Calculated properties

crystal	space group	system	method	remark	result	measured
Ti5W	P-62m	-	r2SCAN meta-GGA	-	Fermi-level density of states g(EF) in the presence of SOC 1.38 per eV per atom; cohesive energy including spin-orbit coupling 5.01 eV per atom	-
AuBa₂CaSr	No. 123	-	r2SCAN meta-GGA	-	Vzz(Ba) -7.42 ×10²¹ V/m²; η of the EFG at Ba 0.15; Ba quadrupolar coupling magnitude 42.3 MHz; position of the highest-frequency peak in the barium NQR spectrum 21.2 MHz; Vzz(Sr) -0.25 ×10²¹ V/m²; η of the EFG at Sr 0.00	-
AsBa₂F₂SbZn₂	No. 99	-	r2SCAN meta-GGA	-	convex hull distance ΔE_hull 10 meV/atom; cohesive energy 3.83 eV per atom; density 5.82 g/cc; DFT+SOC formation energy -2.055 eV per atom	-
Ga₂NbO₅	No. 1	-	r2SCAN meta-GGA	-	ΔEf -2.34 eV per atom	-
Cs₂O₁₂TeW₃	No. 173	-	BEEF-vdW	-	ΔEf -2.05 eV per atom	-
Hg₄Se₃Te	No. 31	(110)-oriented surface, HgTe termination above HgSe	r2SCAN+rVV10	-	specific surface energy 0.25 J/m^2	-
B₂BeSe₄	No. 82	bands: hse06, direction: fastest, kelvin: 300, field: 100, length: 50	ensemble Monte Carlo (on r2SCAN's valleys corrected by HSE06)	-	electron drift velocity at 100 kV/cm 0.82 10⁷ cm/s; average electron energy at 100 kV/cm 0.106 eV; mean electron velocity over the first 50 nm of travel (E = 100 kV/cm) 0.77 10⁷ cm/s; electron mobility parallel to the electric field (Monte Carlo) 270 cm2/V·s	-
Cl₆InKPa	No. 163	-	r2SCAN+rVV10	-	Pa local moment 0.93 μ_B	-
Cl₆CsGeSb	No. 149	-	optB88-vdW	doubtful: it includes the strain energy of another functional's geometry	ΔEf -1.31 eV per atom	-
GeMgNa₂O₄	No. 7	-	r2SCAN meta-GGA	-	gravimetric heat capacity at constant volume (298 K) 0.738 kJ/(kg K)	-
BaSrSnO4	Cmcm	-	r2SCAN meta-GGA	has imaginary modes	electronic dielectric constant 3.83; index of refraction 1.96; refractive index anisotropy (Δn) 0.028; reflectance in the transparent region below the gap 0.105; electronic polarizability volume 12.7 Å³ per formula unit; maximum polar-mode LO frequency ωLO 753 cm⁻¹	-
HfTa2Sn	P21/m	-	DFT (PBEsol)	-	atomic volume 19.7 Å3/atom	-
Ba₄CuNb₄O₂₀RbTa₂	No. 6	-	r2SCAN meta-GGA	-	atomic volume 15.4 Å3/atom	-
RuTa	No. 51	-	r2SCAN meta-GGA	-	reflectance at a wavelength of 450 nm 55 %; reflectance at a wavelength of 550 nm 53 %; reflectance at a wavelength of 633 nm 56 %; reflectance at a wavelength of 650 nm 57 %	-
AlCu₂Mn Heusler alloy	-	-	r2SCAN meta-GGA	-	shear modulus 53.9 GPa; modulus of elasticity in tension 142 GPa; Poisson's ratio 0.32; density 6.74 g/cc; modulus of hydrostatic compression 131 GPa; universal elastic anisotropy index 6.1	shear modulus = 50.9 GPa (300 K, Hill average of the elastic constants measured by Michelutti et al.), Young's modulus = 132.2 GPa (300 K, Hill average of the elastic constants measured by Michelutti et al.), Poisson's ratio = 0.3 (300 K, Hill average of the elastic constants measured by Michelutti et al.), density = 6.55 g/cm³ (bcc, 298 K), bulk modulus = 109.9 GPa (300 K, from the elastic constants measured by Michelutti et al.)
Ac₄Co₃GaO₁₂	No. 2	-	r2SCAN+U	-	atomic volume 12.3 Å3/atom	-
CaO₆Sr₂W	No. 14	with r2SCAN cell and atomic positions	HLE17	-	calculated min. direct gap 3.41 eV	band gap = 3.6 eV (powder, diffuse reflectance)
AgAl₄	No. 71	-	r2SCAN meta-GGA	-	D(EF) 0.34 per eV per atom	-
Co₇Na₄O₁₄	No. 174	-	r2SCAN+U	-	convex hull distance ΔE_hull 0.0 meV/atom; density 4.59 g/cc	-
SiAsS	P-1	sheet, 4 layers	revTPSS	doubtful: the cell may not be fully relaxed	valence band maximum below the vacuum level 5.27 eV	-
Cu₂MnS₄Si	No. 121	-	r2SCAN meta-GGA	-	magnetization M 0.62 μB per atom	-
AlBr₆KV	No. 163	-	HSE06 hybrid DFT	-	calculated min. direct gap 3.64 eV	-
Ga₂GeMgN₄	No. 121	electrons	r2SCAN with spin–orbit coupling	-	Seebeck coefficient at 900 K and a carrier concentration of 1e+18 cm⁻³ -439 μV/K; Seebeck coefficient at 900 K and a carrier concentration of 1e+19 cm⁻³ -247 μV/K; Seebeck coefficient at 900 K and a carrier concentration of 1e+20 cm⁻³ -92 μV/K	-
Fe2Pt3Co	P4/mmm	-	PET-OMat-S (machine-learned potential)	-	single-crystal elastic constant C44 107.7 GPa; max. Γ phonon freq. (computed cell) 243.1 cm⁻¹; Hill-averaged Poisson ratio 0.286; polycrystalline P-wave velocity 4.419 km s⁻¹; speed of sound (shear waves, polycrystal) 2.421 km s⁻¹; θD from elastic constants 335.0 K	-
1T-TiSe2	P-3m1	+1.5% shear strain between [1-100] and [0001]	DFT-LDA	-	DOS within ~0.2 eV of EF 0.341 states/eV per atom; average Fermi velocity 3.643 10⁵ m/s	-
AgBa₆N₂	No. 12	-	r2SCAN+rVV10	-	modulus of hydrostatic compression 8.8 GPa	-
BiFeO3	P4mm	-	PBEsol+U	has imaginary modes	electronic dielectric constant 7.41; index of refraction 2.72; refractive index anisotropy (Δn) 0.136; reflectance in the transparent region below the gap 0.214; electronic polarizability volume 10.7 Å³ per formula unit; maximum polar-mode LO frequency ωLO 681 cm⁻¹	BiFeO3 (R3c): refractive index = 3.22 (at 600 nm, 298 K, polycrystalline film, graded-index model, spectroscopic ellipsometry); BiFeO3 (R3c): size of the birefringence = 0.34 (at 550 nm, optically negative, 297 K, retardation measured on an oblique cut)
B₄Co₅NiSc₂	No. 65	-	MACE-MPA-0 (machine-learned potential)	-	atomic volume 10.2 Å3/atom	-
Cr(HSeO₃)(SeO₃)·2H₂O	No. 7	-	r2SCAN+U+rVV10	-	per-atom electron population of the occupied Cr(3d) states 4.0; barycentre of the filled part of the Cr 3d band referenced to the valence band edge Ev -2.30 eV; per-atom electron population of the occupied H(1s) states 0.4; barycentre of the filled part of the H 1s band referenced to the valence band edge Ev -7.84 eV; per-atom electron population of the occupied Se(4p) states 2.1; barycentre of the filled part of the Se 4p band referenced to the valence band edge Ev -5.47 eV	-
ZrGe2O6	C2/c	-	r2SCAN meta-GGA	-	electronic dielectric constant 3.25; ionic contribution to the dielectric constant 5.27; index of refraction 1.80; refractive index anisotropy (Δn) 0.063; reflectance in the transparent region below the gap 0.082; electronic polarizability volume 13.1 Å³ per formula unit	-
Rb3CaHg2F9	P-3m1	-	r2SCAN meta-GGA	-	me* 0.56 m_0	-
InK₂Na₃O₄	No. 58	-	r2SCAN meta-GGA	-	Pugh's ductility index (B/G) 1.96; longitudinal sound velocity 5.01 km s⁻¹; transverse sound velocity 2.76 km s⁻¹; mean sound speed 3.08 km s⁻¹; Debye temperature (ΘD) 360 K; κph,min 0.90 W/m-K	-